Q: What does r2SCAN meta-GGA give for TiO2 (Pnma)?
A: The εs is 26.6.
As measured, TiO2 (phase not stated) has a static permittivity of 85 (at 1 MHz).

Q: What does DFT (PBEsol) give for rutile GeO2 (P42/mnm) (+6.75% shear strain between [100] and [001])?
A: The εs is 14.4.
Experiment gives unstrained GeO2 (P42/mnm) a static permittivity of 14.5 (single crystal, in the basal plane, infrared reflectance).

Q: What does DFT (PBEsol) give for rock-salt BaTe (Fm-3m) (+2.4% uniaxial strain along [001])?
A: The εs is 13.4.

Task: estimate the DFT (PBEsol) result for wolframite-type scandium niobate.
Answer: εs 26.3

Q: What does DFT (PBE) give for ordered Cs0.5K1.5Se3 (#8) (remark: doubtful)?
A: The εs is 10.1.

Q: What does r2SCAN meta-GGA give for Co3AlO6 (C2/m)?
A: The εs is 10.8.

Q: What does DFT (PBE) give for GeSiO4 (Cmmm) (+1% biaxial strain in the (100) plane, other dimensions held)?
A: The εs is 14.6.

Task: estimate the DFT (PBEsol) result for stannite-type CuZn2GaS4.
Answer: εs 9.8

Task: estimate the DFT (PBEsol) result for matlockite (PbFCl) (P4/nmm) (-3% biaxial strain in the (100) plane).
Answer: εs 32.8

Q: What does DFT (PBEsol) give for Ba3CdF8 (Pm-3m)?
A: The εs is 9.7.

Task: estimate the r2SCAN+rVV10 result for KTlTe2 (P63/mmc).
Answer: εs 11.3

Q: What does DFT (PBE) give for cubic barium fluoride (uniaxially strained by +1.6% along [111])?
A: The εs is 9.2.
Experimentally, unstrained BaF2 (Fm-3m) has a static permittivity of 7.32 (292 K, 500 Hz to 100 GHz).